triclinic BaCrSn2F8 [P-1] / r2SCAN+U+rVV10 / volume 15.3 Å³ per atom
cubic Rh2Si [Fm-3m] / PBEsol / volume 14.3 Å³ per atom
tetragonal Ni4Zn2AlGe [P4/mmm] / PBEsol / volume 11.7 Å³ per atom
triclinic C7H7Ag2BrO8S [P-1] / r2SCAN+rVV10 / volume 11.2 Å³ per atom
tetragonal UFeAs2 [P4/nmm], under uniaxial strain of +2% in the [100] direction / PBEsol / volume 16.7 Å³ per atom
cubic Fr2NaMoI6 [Fm-3m] / r2SCAN+U+rVV10 / volume 41.5 Å³ per atom
orthorhombic C6H8Cl8N4Pt [Pnnm] / r2SCAN+rVV10 / volume 14.6 Å³ per atom
triclinic Ag7NbS6 [P1] / r2SCAN / volume 21.2 Å³ per atom; vs experimental value: Ag7NbS6 (Pc): volume = 20.50 Å³/atom (diffraction)